First-principles data

We ran rSCAN on Re2GaC (#187) and found that its density of states within about 0.2 eV of the Fermi level is 0.667 states/eV per atom and its mean Fermi velocity is 4.399 10⁵ m/s.

We ran AM05 on Ti4Mn3Rh (P4/mmm) (-4.5% uniaxial strain along [110]) and found that its density of states within about 0.2 eV of the Fermi level is 0.849 states/eV per atom.

We ran LDA+SOC on Fe3Ge (Pm-3m) (-1.6% biaxial strain in the (001) plane) and found that its density of states within about 0.2 eV of the Fermi level is 0.948 states/eV per atom, its largest spin moment on one atom is 2.129 μB and its largest orbital moment on one atom, in size is 0.073 μB. As measured, unstrained Fe3Ge (Pm-3m) has an ordered moment of 2.2 μB (for Fe, magnetization and Mossbauer spectroscopy).

When Ta4Pd (#87) is calculated with DFT (r2SCAN), the density of states within about 0.2 eV of the Fermi level is 0.821 states/eV per atom.

When WPt5 (#123) (under 16 GPa pressure) is calculated with DFT (r2SCAN), the density of states within about 0.2 eV of the Fermi level is 1.064 states/eV per atom.

We ran DFT (LDA) on Ca2Ni2Al (Immm) and found that its density of states within about 0.2 eV of the Fermi level is 0.519 states/eV per atom.

We ran DFT (PBEsol) on TaMoSi2C4 (#156) (under 4 GPa pressure) and found that its density of states within about 0.2 eV of the Fermi level is 0.417 states/eV per atom.

We ran SCAN+rVV10 on SnSb3 (#166) and found that its density of states within about 0.2 eV of the Fermi level is 0.416 states/eV per atom.

When Ag8Pb (#139) is calculated with BLYP, the density of states within about 0.2 eV of the Fermi level is 0.224 states/eV per atom.

We ran r2SCAN+rVV10 on TaPtS4 (#10) (fixed VPtS4 cell) and found that its density of states within about 0.2 eV of the Fermi level is 0.544 states/eV per atom.

We ran DFT (PBEsol) on Zr4CN2 (I-4m2) and found that its density of states within about 0.2 eV of the Fermi level is 0.611 states/eV per atom.

We ran optB88-vdW on La3In2Si (#164) and found that its density of states within about 0.2 eV of the Fermi level is 0.551 states/eV per atom.

We ran DFT (PBEsol) on MoPd3Ni (#15) and found that its density of states within about 0.2 eV of the Fermi level is 0.903 states/eV per atom.

We ran hybrid DFT (HSE06) on Y3SeS2 (P-3m1) and found that its density of states within about 0.2 eV of the Fermi level is 0.424 states/eV per atom.

When SiGe4C (#156) (+2.25% strain along [1-100], no Poisson relaxation) is calculated with GFN1-xTB (tight binding), the density of states within about 0.2 eV of the Fermi level is 0.123 states/eV per atom, the energy relative to the unstrained cell is 2.919 meV/atom and the uniaxial stress, positive in tension is 1.890 GPa.

We ran rVV10 on Ti2ZnSn (#139) and found that its density of states within about 0.2 eV of the Fermi level is 0.788 states/eV per atom and its mean Fermi velocity is 3.115 10⁵ m/s.

We ran r2SCAN-L on LaY2NC2 (#164) ((0001) biaxial strain, ε = +1%) and found that its density of states within about 0.2 eV of the Fermi level is 1.074 states/eV per atom, its energy relative to the unstrained cell is 2.616 meV/atom and its mean in-plane stress, positive in tension is 2.281 GPa.

We ran vdW-DF-cx on B1 CdSe ((110) biaxial strain, ε = -1.2%) and found that its density of states within about 0.2 eV of the Fermi level is 0.287 states/eV per atom, its mean Fermi velocity is 3.878 10⁵ m/s, its energy relative to the unstrained cell is 2.310 meV/atom and its mean in-plane stress, positive in tension is -1.401 GPa.

We ran DFT (r2SCAN) on Hf2V3Rh (R-3m) (+1% biaxial strain in the (0001) plane, other dimensions held) and found that its density of states within about 0.2 eV of the Fermi level is 0.533 states/eV per atom, its energy relative to the unstrained cell is 3.818 meV/atom and its mean in-plane stress, positive in tension is 3.711 GPa.

We ran hybrid DFT (HSE06) on MgNb2Ni3 (#123) ((001) biaxial strain, ε = +0.8%) and found that its density of states within about 0.2 eV of the Fermi level is 0.496 states/eV per atom, its energy relative to the unstrained cell is 1.491 meV/atom and its mean in-plane stress, positive in tension is 2.119 GPa.

We ran DFT (PBEsol) on ordered IrNiGe1.5Si0.5 (#6) ((010) biaxial strain, ε = +1.5%) and found that its density of states within about 0.2 eV of the Fermi level is 0.331 states/eV per atom, its energy relative to the unstrained cell is 4.601 meV/atom and its mean in-plane stress, positive in tension is 3.220 GPa.

We ran WC on Ti2WCu (#123) (fixed Ti2WAl cell) and found that its density of states within about 0.2 eV of the Fermi level is 0.998 states/eV per atom and its mean Fermi velocity is 3.192 10⁵ m/s.

When AgCuSe (P63/mmc) (on the lattice of NaCuSe) is calculated with hybrid DFT (HSE06), the density of states within about 0.2 eV of the Fermi level is 0.033 states/eV per atom.

When CaYLi2Sn2 (P-3m1) is calculated with hybrid DFT (HSE06), the density of states within about 0.2 eV of the Fermi level is 0.364 states/eV per atom.